Simulation summary

At the r²SCAN+D4 level, LiCd2BrCl4 in R3m shows a low-frequency dielectric constant of 7.2.

At the PBEsol0 level, Al3As6Ga3In2N2 in C2, monoclinic shows a theoretical band gap of 0.00 eV.

At the r2SCAN level, lithium palladium boride (LiPd2B) in R-3m, rhombohedral shows a magnetic moment of 0.00 μ_B/atom.

According to r²SCAN+D4, P2Te4O13 in P21/c has a lowest zone-center optical phonon frequency of 31 cm-1, a highest optical phonon frequency for q → 0 including the nonanalytic term of 1197 cm-1 and a minimum principal static dielectric constant εs,min of 15.88.

At the LDA level, lanthanum silver antimonide (LaAgSb2) in P4/nmm, tetragonal shows a volume per atom of 24.8 A^3/atom.

At the MEAM (force field) level, rock-salt NbC in Fm-3m (+1.2% uniaxial strain along [110]) shows a lowest ω_opt(Γ) (< 0 if imaginary) of 515.3 cm-1.

At the r2SCAN level, BaO6P2 in I-42d, tetragonal shows a heat of formation of -2.69 eV atom⁻¹.

According to PBE, nickel aluminum oxide (NiAl2O4) in Imma, orthorhombic has a volume per atom of 9.5 A^3/atom.

According to r2SCAN, fluorite CdF2 in Fm-3m (at 12 GPa) has a volume per atom of 11.9 A^3/atom. Experimentally, CdF2 (Fm-3m) at ambient pressure has a volume of 13.03 Å³/atom (diffraction).

At the r²SCAN+rVV10, harmonic level, potassium gold telluride (KAuTe) in P63/mmc, hexagonal shows a r²SCAN maximum phonon frequency ω_max of 168 cm-1, a most negative vibrational frequency with the r2SCAN meta-GGA (0 if all frequencies are real) of 0 cm-1, a r2SCAN frequency of the lowest optical mode at Γ (negative values denote imaginary frequencies) of 33 cm-1, a mean vibration frequency of tellurium atoms with the r²SCAN meta-GGA of 102 cm-1, a one-dimensional root-mean-square displacement of tellurium at 0 K from r2SCAN of 0.0425 Å and a mean force constant of Te (r2SCAN) of 96 N/m.

At the r²SCAN+rVV10 level, BrSTi in P3m1, trigonal shows a density of 4.02 g/cm^3, an E_coh of 4.63 eV atom⁻¹ and a Fermi-level density of states of 0.423 per eV per atom.

At the r2SCAN level, hafnium telluride (HfTe) in P4/nmm, tetragonal shows a volume per atom of 25.8 A^3/atom.